Calculated properties

NaCaBi [P63/mmc, No. 194]
functional: r2SCAN+rVV10
V/N: 29.4 Å3/atom

LiPd2Al [P4/mmm, No. 123]
functional: r2SCAN
V/N: 13.5 Å3/atom

NaCu2O3 [Cmmm, No. 65]
functional: r2SCAN
V/N: 11.7 Å3/atom

SbAsOS2 [P21/c, No. 14]
functional: r2SCAN
V/N: 21.2 Å3/atom

Y4SbP3 [Pm-3m]
functional: PBEsol
V/N: 23.7 Å3/atom

AuAg2In [P3m1, No. 156]
functional: LDA
V/N: 17.6 Å3/atom

MgFeNi2B2 [P62, No. 171]
functional: r2SCAN
V/N: 10.0 Å3/atom

Cs2AgRhCl6 [Fm-3m, No. 225]
functional: PBE
V/N: 27.4 Å3/atom

cesium hexachlorobismuthate(III) [Fm-3m, No. 225]
functional: LDA
V/N: 38.4 Å3/atom
observed: Cs3BiCl6 (C2/c): volume 36.04 Å³/atom (diffraction)

zinc-blende magnesium selenide [F-43m, No. 216]
functional: r2SCANh
V/N: 26.2 Å3/atom

KLaCu2Sb2 [Pnnm, No. 58]
functional: LDA
V/N: 24.1 Å3/atom

CsLiMn2As2 [P4/nmm, No. 129]
functional: r2SCAN+rVV10
V/N: 23.0 Å3/atom

WMoC [I41md, No. 109]
functional: PBEsol
V/N: 12.1 Å3/atom

SrFe2P2 [I4/mmm, No. 139]
functional: r2SCAN+rVV10
V/N: 17.4 Å3/atom

RhIr [R-3m, No. 166]
functional: r2SCAN
V/N: 13.9 Å3/atom

GeSi7 [P-4m2]
functional: PBEsol
V/N: 20.4 Å3/atom

β-carborundum, -1.2% uniaxial strain along [110]
functional: EDIP (force field)
V/N: 10.3 Å3/atom
observed: unstrained SiC (F-43m): volume 10.35 Å³/atom (diffraction)

antimony monoiodide [P63/mmc, No. 194]
functional: PBEsol
V/N: 29.5 Å3/atom

YBeSi [P63/mmc, No. 194]
functional: PBE
V/N: 17.4 Å3/atom

KAsSe2 [C2/c, No. 15]
functional: r2SCAN+rVV10
V/N: 30.9 Å3/atom
observed: KAsSe2 (P1): volume 30.79 Å³/atom (diffraction)

KAuPb [P63/mmc]
functional: r2SCAN
V/N: 29.3 Å3/atom

MgCdS2 [P-4m2, No. 115], +3% biaxial strain in the (001) plane
functional: PBEsol
V/N: 23.8 Å3/atom

YMn3B2 [P6/mmm, No. 191]
functional: PBE
V/N: 11.9 Å3/atom

V11Ga2Al3 [P-4m2, No. 115]
functional: PBE
V/N: 13.9 Å3/atom

SrCd3O4 [Pm-3m, No. 221]
functional: PET-OMAD-S (machine-learned potential)
V/N: 13.9 Å3/atom

B2PSb [R3m]
functional: rev-vdW-DF2
V/N: 15.1 Å3/atom

TiSb2O6 [R3, No. 146]
functional: r2SCAN+rVV10
V/N: 13.4 Å3/atom

Ni2FeO3F [C2/m, No. 12]
functional: r2SCAN+U+rVV10
V/N: 10.3 Å3/atom

fcc copper
functional: PBEsol
V/N: 11.3 Å3/atom
observed: volume 11.81 Å³/atom (diffraction)

SiGe [P-6m2, No. 187], -1.2% biaxial strain in the (10-10) plane
functional: r2SCAN
V/N: 20.9 Å3/atom

ThIn [Pm-3m, No. 221]
functional: r2SCAN
V/N: 29.4 Å3/atom
observed: ThIn (Pbcm): volume 29.22 Å³/atom (diffraction)

Cs2SrCaBi2 [P21/m]
functional: r2SCAN+rVV10
V/N: 43.0 Å3/atom